Lu3Al5O12 (Ia-3d): calculated and measured properties

### C44
| source | value | notes |
|---|---|---|
| r²SCAN | 119 GPa | calculated |
| expt. | 115 GPa | - |

### Heat capacity at 300 K
| source | value | notes |
|---|---|---|
| r²SCAN | 352 J/(K mol Lu3Al5O12) | calculated |
| expt. | 350 J/(mol K) | heat capacity, garnet |

### C12
| source | value | notes |
|---|---|---|
| r²SCAN | 120 GPa | calculated |
| expt. | 112 GPa | - |

### Young's modulus
| source | value | notes |
|---|---|---|
| r²SCAN | 291 GPa | calculated |
| expt. | 300 GPa | ceramic |
| expt. | 287 GPa | single crystal, from single-crystal elastic constants |

### Thermal expansion at 300 K
| source | value | notes |
|---|---|---|
| r²SCAN | 6.7 10⁻⁶/K | calculated |
| expt. | 6 10⁻⁶/K | 295 K |
| expt. | 6.13 10⁻⁶/K | 300 K |

### Shear modulus
| source | value | notes |
|---|---|---|
| r²SCAN | 116 GPa | calculated |
| expt. | 115 GPa | single crystal, from single-crystal elastic constants |

### Lattice constant a
| source | value | notes |
|---|---|---|
| HSE06 | 11.91 Å | calculated |
| expt. | 11.906 Å | garnet |
| expt. | 11.917 Å | single crystal, undoped, X-ray diffraction |

### Bulk modulus
| source | value | notes |
|---|---|---|
| r²SCAN | 194 GPa | calculated |
| expt. | 189 GPa | single crystal, from single-crystal elastic constants |

### Poisson's ratio
| source | value | notes |
|---|---|---|
| r²SCAN | 0.25 | calculated |
| expt. | 0.247 | single crystal, from single-crystal elastic constants |